{"compound": "strontium zinc oxide", "space_group": "Pnma", "method": "a hybrid's calculation of manganese's light (HSE06 ΔSCF on r2SCAN+U's structure, scaled to measurement)", "Mn²⁺ emission energy [eV]": 2.142}